Simulation summary

monoclinic La4Co3O10 (P2_1/c); r2SCAN+U; V/N 12.4 A^3/atom
catangasite (calcium tantalum gallium silicate); r2SCAN meta-GGA; V/N 12.3 A^3/atom [experiment: volume = 12.34 Å³/atom (293 K, diffraction)]
monoclinic Sr5AgO6 (C2/m); r2SCAN meta-GGA; V/N 16.5 A^3/atom
orthorhombic Mo2W2Ir2PtAg (Pmm2), 1 + 1 superlattice; SG4; V/N 14.9 A^3/atom
tetragonal MnFe4CoRh2 (P4/nmm); r2SCAN meta-GGA; V/N 12.7 A^3/atom
La2PtP2 (P63/mmc); r2SCAN meta-GGA; V/N 23.8 A^3/atom
tetragonal MgY2 (I4/mmm), +2.25% biaxial strain in the (100) plane; DFT (PBEsol); V/N 28.8 A^3/atom
tetragonal Co4PtNi4 (I4/mmm), +1.2% uniaxial strain along [100]; EAM (force field); V/N 11.3 A^3/atom
rhombohedral GdNiIn4Ge2 (R-3m); MACE-MPA-0 (machine-learned potential); V/N 23.0 A^3/atom
orthorhombic LaNiZn2 (Cmcm); r2SCAN meta-GGA; V/N 18.4 A^3/atom
trigonal MgTa3Fe8 (P3m1); r2SCAN meta-GGA; V/N 13.4 A^3/atom
D024 HfPt3 (P6_3/mmc); r2SCAN meta-GGA; V/N 16.1 A^3/atom [experiment: volume = 15.83 Å³/atom (diffraction)]
alpha-niobium(IV) oxide; SevenNet-l3i5 (machine-learned potential); V/N 12.2 A^3/atom [experiment: volume = 11.72 Å³/atom (diffraction)]
trigonal ordered HgMn3S3.5Se0.5 (P3m1); r2SCAN meta-GGA (remark: not the ground state); V/N 23.7 A^3/atom
triclinic Rh4IrPt5 (P-1); r2SCAN meta-GGA; V/N 14.5 A^3/atom
trigonal BaSi2 (P-3m1); r2SCAN meta-GGA; V/N 25.5 A^3/atom [experiment: volume = 25.20 Å³/atom (diffraction)]